First-principles data

Compound & Space group & Case & Functional & Remark & Result & measured \\
\hline
magnesium boronitride & P4/mmm & - & strained cells' stresses (r²SCAN) & - & longitudinal modulus used as AMSET input 204 GPa & - \\
gadolinium oxide chloride & P4/nmm & - & r2SCAN & - & F_vib including zero-point energy at 50 K 44 meV atom⁻¹; F_vib including zero-point energy at 100 K 41 meV atom⁻¹; F_vib including zero-point energy at 200 K 26 meV atom⁻¹; F_vib including zero-point energy at 298 K 2 meV atom⁻¹; F_vib including zero-point energy at 600 K -114 meV atom⁻¹; F_vib including zero-point energy at 1000 K -326 meV atom⁻¹ & - \\
ordered Mg₀.₅Hg₀.₅S & P3m1 & - & r2SCAN & - & V/N 22 Å³ per atom & - \\
Ga₁.₇₅Y₀.₂₅Se₃ & Cc & random-alloy phase & HSE06 & The cell didn't keep the structure that is given, since its atoms moved up to 1.1 Å from their sites, so its values are those of a distorted form & band gap from the valence band maximum to the conduction band edge near k = (0.36, 1, −0.37) 2.44 eV; E_g to the CB edge at the BZ-boundary k-point (0.5, 0.5, −0.5) 2.70 eV & - \\
Dy₂BaSe₄ & Pnma & - & r²SCAN+rVV10 shifted to the HSE06 gap & - & refractive index n along [100] at λ = 589 nm 2.63; refractive index n_b at 589 nm 2.71; refractive index n_c at 589 nm 2.69 & - \\
GaAl₃NPAs₂ & Cm & - & LDA & - & calculated smallest direct gap 0.531 eV & - \\
Zn₃Pt₂Nb & P4/mmm & - & r²SCAN+rVV10 & - & V/N 15 Å³ per atom & - \\
MoNb₂HfC₄ & C2/m & - & MS-PBEl & - & V/N 11 Å³ per atom & - \\
Fe–P metallic glass (76 at.% Fe and 24 at.% P) & - & - & r2SCAN & a learned potential made the glass; this method failed its lab check & lattice thermal conductivity κ_L at room temperature 0.85 W/(m K) & - \\
barium fluosilicate & R3̄m & F vacancy defect (Vac_F), optimal growth conditions for forming the defect & r²SCAN with HSE06 band edges & - & formation energy at the VBM for charge state +1 -4.63 eV; formation energy at the VBM for charge state 0 2.04 eV; formation energy at the VBM for charge state -1 9.51 eV & - \\
epsilon-SnCu₃ & Pmmn & isolated Sc impurity & r2SCAN & it replaces Sn & enthalpy of solution at saturation 1.14 eV; relaxation volume ΔV_rel -0.3 Å³ per solute atom & - \\
BaPdS₂(110)/ZnO(0001)A & - & - & r²SCAN+rVV10 & - & ideal work of separation 1.28 J/m²; minimum distance across the interface d_min 2.26 Å; interfacial dipole energy -0.266 eV & - \\
RuAsP & P2/m & at 600 K & r2SCAN & - & median mean free path of heat carriers 29 nm; median heat-carrier speed 3.4 km/s; median τ_ph (heat carriers) 8.0 ps & - \\
GaZn₃ScS₆ & R3m & - & PBEsol & - & Hill shear modulus 27.92 GPa; Hill Young's modulus E_H 74.05 GPa; elastic stiffness constant C11 117.5 GPa; elastic stiffness constant C12 52.44 GPa; elastic stiffness constant C13 48.32 GPa; elastic stiffness constant C33 106.9 GPa & - \\
CuFeTeSe & Pmm2 & - & r2SCAN & - & formation energy -0.2 eV atom⁻¹ & - \\
pyrochlore-type lanthanum zirconium oxide & - & free holes & r²SCAN with spin–orbit coupling & - & thermoelectric power at 600 K and a carrier density of 1e+18 cm⁻³ 789 μV/K; thermoelectric power at 600 K and a carrier density of 1e+19 cm⁻³ 590 μV/K; thermoelectric power at 600 K and a carrier density of 1e+20 cm⁻³ 392 μV/K; thermoelectric power at 600 K and a carrier density of 1e+21 cm⁻³ 197 μV/K & - \\
Pt(100)/Ca₃Ti₂O₇(100) & - & - & r²SCAN+rVV10 & - & minimum distance across the interface d_min 2.12 Å; interfacial dipole energy 3.68 eV & - \\
PbI2 & - & sheet, -1% biaxial strain in its plane & PBEsol & - & hole conductivity effective mass (directional harmonic mean) 1.073 mₑ; ΔE vs. the undeformed cell 0.740 meV atom⁻¹; mean in-plane 2D stress (positive = tensile) -0.196 N/m & - \\
ULiO₃F & Pnma & - & r²SCAN+D4 & - & formation energy -3.1 eV atom⁻¹ & - \\
TiSrGeO₅ & P2₁/c & free holes & HSE06 with spin–orbit coupling & - & thermoelectric power at 900 K and a carrier density of 1e+18 cm⁻³ 833 μV/K; thermoelectric power at 900 K and a carrier density of 1e+19 cm⁻³ 634 μV/K; thermoelectric power at 900 K and a carrier density of 1e+20 cm⁻³ 436 μV/K; thermoelectric power at 900 K and a carrier density of 1e+21 cm⁻³ 237 μV/K & - \\
I4/m Hf5Te4(110) on P42/mnm TiO2(100) & - & - & r²SCAN+rVV10 & this method failed a lab check: work of separation & ideal work of separation 1.23 J/m² & - \\
TaNbV2Cr2 & Imm2 & - & v2-sregTM & - & N(E) within ~0.2 eV of E_F 0.479 states/eV per atom & - \\
Au₁₁Mg & Cmmm & - & r2SCAN & - & imaginary dielectric function ε_2 (interband only) at 0.5 eV 105; imaginary dielectric function ε_2 (interband only) at 0.75 eV 28; imaginary dielectric function ε_2 (interband only) at 1 eV 13; imaginary dielectric function ε_2 (interband only) at 1.25 eV 7.3; imaginary dielectric function ε_2 (interband only) at 1.5 eV 4.6; imaginary dielectric function ε_2 (interband only) at 2 eV 2.4 & - \\
Mg2HgZnTe4 & Pmm2 & +0.8% biaxial strain in the (100) plane & MACE-MPA-0 (machine-learned potential) & - & V/N 34 Å³ per atom & - \\
AlGa₂Ir₂NiHf₃ & Amm2 & - & r2SCAN & - & resistivity × MFP, worst axis 136 ×10⁻¹⁶ Ω m² & - \\
ZnSiAsP & Cc & C on P's site & HSE06 & - & (0/-) CTL above the VBM 0.03 eV; (0/-) CTL below the CBM 1.78 eV & - \\
cadmium monosulfide & Cm & Hg incorporated on the Cd sublattice (Hg_Cd) (site 6 of 6), sublattice concentration 1/18 & DD-r²SCANH & - & calculated maximum bandgap in the neighbourhood of the Fermi energy 2.350 eV; calculated gap between the highest occupied and lowest unoccupied levels 2.350 eV & undoped CdS (phase not stated): band gap 2.4 eV (direct, bulk) \\
scandium digermanate & C2/c & - & LDA & doubtful: it includes the strain energy of another functional's geometry & formation energy -2.9 eV atom⁻¹ & - \\
SrK₂Cl₄ & Pbam & - & r²SCAN+rVV10 & - & average net Bader charge per K atom 0.86 e; average net Bader charge per Sr atom 1.62 e; average net Bader charge per Cl atom -0.84 e & - \\
ordered CdSe₀.₅S₀.₅ & Cmmm & - & PBEsol & doubtful & relative permittivity ε_r (electronic contribution, averaged over directions) 6.597; direction-averaged n(0) 2.568 & CdSe0.5S0.5 (alloy, P63mc): refractive index 2.35 (film, transmission) \\
Sn₃In₄O₁₂(104̄) & P1 & outermost layer O, subsurface 4 O and, on the other side, outermost layer 3 O, subsurface O & r2SCAN & - & surface energy γ̄ (mean of top and bottom surfaces) 1.11 J/m²; occupied surface-state energy relative to the VBM 0.77 eV; tensile surface stress averaged over both faces and all in-plane directions 4.1 N/m & - \\
GaN₃H₉F₃ & P2₁/c & - & r²SCAN+rVV10 & - & formation energy -1.1 eV atom⁻¹ & - \\